DFT results

formula	symmetry	system	functional	result	lab value
monoclinic Tl3Y2PuS6	No. 12	-	r2SCAN+rVV10	electron density of states mass 13 m_e; effective density of conduction states at 300 K 1.2e+21 per cm³; distance to the next conduction band of its spin 0.03 eV; hole density of states mass 17 m_e; effective density of valence states at 300 K 1.8e+21 per cm³; distance to the next valence band of its spin 0.11 eV	-
rhombohedral ordered In1.5Ga0.5S1.5Se1.5	No. 146	under biaxial strain of -3% in the (0001) plane	LDA	volume 21.5 Å³ per atom	-
triclinic Fe(C3H6O)2(SCN)2	No. 2	-	HSE06	calculated band gap 2.88 eV	-
triclinic YPtAg	No. 2	-	r2SCAN	volume 20.4 Å³ per atom	-
monoclinic LaYCrN4	No. 11	electron carriers	r2SCAN+SOC	Seebeck coefficient at 900 K (doping 1e+18 per cm³) -726 μV/K; Seebeck coefficient at 900 K (doping 1e+19 per cm³) -528 μV/K; Seebeck coefficient at 900 K (doping 1e+20 per cm³) -330 μV/K; Seebeck coefficient at 900 K (doping 1e+21 per cm³) -137 μV/K	-
Rb3Ca2RhO6	C2/m	-	r2SCAN	mean electron mass 4.50 electron masses	-
monoclinic Ca8Ni2Zn	No. 8	-	r2SCAN	states at the Fermi level 0.75 per eV per atom	-
wurtzite boron nitride	-	Cr_B center, 1 in every 24 substituted	LDA	calculated widest gap near the Fermi level 1.670 eV; calculated gap between filled and empty levels 0.000 eV	undoped BN (hexagonal (hBN), P63/mmc): optical gap = 5.9 eV (electron energy loss spectroscopy)
Li2O	P42/mnm	-	r2SCAN	mean Bader charge (Li) 0.87 e; mean Bader charge (O) -1.75 e	-
tetragonal Mg3CrAu12	No. 123	-	r2SCAN	plasma frequency 6.49 eV; rms Fermi velocity 9.55 ×10⁵ m/s; resistivity times mean free path 11.6 ×10⁻¹⁶ Ω m²; lowest plasma frequency 6.26 eV; highest plasma frequency 6.60 eV; resistivity times mean free path along best axis 11.4 ×10⁻¹⁶ Ω m²	-
orthorhombic Y3Ga5	No. 62	-	r2SCAN	shear modulus 40.0 GPa; Young's modulus 102 GPa; Poisson ratio 0.28; density 6.06 g/cm³; hydrostatic bulk modulus 76.8 GPa; universal anisotropy index 0.43	-
chalcopyrite zinc germanium diarsenide	-	(0 0 1) slab, outermost layer a half-occupied layer of As, subsurface ZnGe, from the bulk band edges	r2SCAN	surface ionization energy 5.09 eV	-